Computed values

r²SCAN gives cubic RuSeS (P2_13) (remark: without LO-TO splitting) a highest Γ-point phonon frequency of 368 cm^-1.
GFN1-xTB (tight binding) predicts that trigonal Sn2Ge7Si3 (P3m1) (remark: without LO-TO splitting) has a highest Γ-point phonon frequency of 424 cm^-1.
HSE predicts that ZrHf2S (Cmcm) (remark: without LO-TO splitting) has a highest Γ-point phonon frequency of 294 cm^-1.
PET-OMat-S (machine-learned potential) gives AgIrCu (P4/nmm) (remark: without LO-TO splitting) a highest Γ-point phonon frequency of 235 cm^-1.
GGA-PBEsol predicts that BSi2P (I-42d) (at 4 GPa) (remark: without LO-TO splitting) has a highest Γ-point phonon frequency of 793 cm^-1.
SevenNet-0 (machine-learned potential) predicts that löllingite (FeAs2) (remark: without LO-TO splitting) has a highest Γ-point phonon frequency of 250 cm^-1.
GGA-PBEsol gives tetragonal Ti3Pd2 intermetallic (I4/mmm) (remark: without LO-TO splitting) a highest Γ-point phonon frequency of 264 cm^-1.
r²SCAN predicts that tetragonal ordered BeSn0.5Si0.5As2 (I-4) (remark: without LO-TO splitting) has a highest Γ-point phonon frequency of 546 cm^-1.
GGA-PBEsol predicts that trigonal As2GaN3 (P3m1) (remark: without LO-TO splitting) has a highest Γ-point phonon frequency of 788 cm^-1.
GGA-PBEsol predicts that tetragonal magnesium mercury oxide (Mg2HgO3) (I4/mmm) (remark: without LO-TO splitting) has a highest Γ-point phonon frequency of 537 cm^-1.
SevenNet-l3i5 (machine-learned potential) predicts that Sc6N3S2O (C2/m) (remark: without LO-TO splitting) has a highest Γ-point phonon frequency of 482 cm^-1.
r2SCAN+rVV10 predicts that TlScTe2 (R-3m) (remark: without LO-TO splitting) has a highest Γ-point phonon frequency of 237 cm^-1.
r2SCAN+D3(BJ) gives β-InSe (P63/mmc) (at 1 GPa) (remark: without LO-TO splitting) a highest Γ-point phonon frequency of 234 cm^-1. In the lab, InSe (P63/mmc) at ambient pressure shows a highest zone-centre phonon of 227 cm⁻¹ (micro-Raman at room temperature).
AM05 gives trigonal Ca2SF2 (P-3m1) (remark: without LO-TO splitting) a highest Γ-point phonon frequency of 325 cm^-1.
MACE-MPA-0 (machine-learned potential) gives orthorhombic ZrCoZn intermetallic (Cmcm) (-1.6% uniaxial strain along [001]) (remark: without LO-TO splitting) a highest Γ-point phonon frequency of 246 cm^-1.
HSE gives tetragonal TiAuIn2 intermetallic (P4/mmm) (-3.6% uniaxial strain along [001]) (remark: without LO-TO splitting) a highest Γ-point phonon frequency of 237 cm^-1.
PET-OMat-S (machine-learned potential) gives delafossite CuAlO2 (R-3m) (+1% biaxial strain in the (10-10) plane) (remark: without LO-TO splitting) a highest Γ-point phonon frequency of 707 cm^-1. In experiments on unstrained CuAlO2 (rhombohedral delafossite, R-3m), the highest zone-centre phonon is 767.2 cm⁻¹ (Raman spectroscopy).
r²SCAN predicts that orthorhombic barium copper scandium oxide (Ba4Cu2Sc2O9) (Fmmm) (remark: without LO-TO splitting) has a highest Γ-point phonon frequency of 729 cm^-1.
GGA-PBEsol gives orthorhombic TiSi4C5 (Imm2) (remark: without LO-TO splitting) a highest Γ-point phonon frequency of 845 cm^-1.
r2SCAN+rVV10 predicts that tetragonal CsBa2SnS4Cl (I4/mcm) (remark: without LO-TO splitting) has a highest Γ-point phonon frequency of 384 cm^-1.
PET-OMAD-S (machine-learned potential) gives CuAl4Si (R-3m) (remark: without LO-TO splitting) a highest Γ-point phonon frequency of 335 cm^-1.
r²SCAN predicts that SrAlB3O7 (Cmme) (remark: without LO-TO splitting) has a highest Γ-point phonon frequency of 1227 cm^-1.
MACE-MPA-0 (machine-learned potential) predicts that tetragonal Pb2CuO2ClBr (I4mm) (remark: without LO-TO splitting) has a highest Γ-point phonon frequency of 451 cm^-1.
PET-OMat-S (machine-learned potential) predicts that TiAgAu (I4mm) (remark: without LO-TO splitting) has a highest Γ-point phonon frequency of 213 cm^-1.
r²SCAN gives hexagonal Ba3InCl3F6 (P6_3/m) (remark: without LO-TO splitting) a highest Γ-point phonon frequency of 460 cm^-1.
GGA-PBEsol gives tetragonal ordered ZrGe0.5Si0.5O4 (I-4) (remark: without LO-TO splitting) a highest Γ-point phonon frequency of 836 cm^-1.
SG4 gives Pb3Sc2O6 (I4/mmm) (remark: without LO-TO splitting) a highest Γ-point phonon frequency of 594 cm^-1.
GGA-PBEsol gives monoclinic ordered In0.25Ga0.75P0.75Sb0.25 (Pm) (+4.5% shear strain between [010] and [100]) (remark: without LO-TO splitting) a highest Γ-point phonon frequency of 342 cm^-1.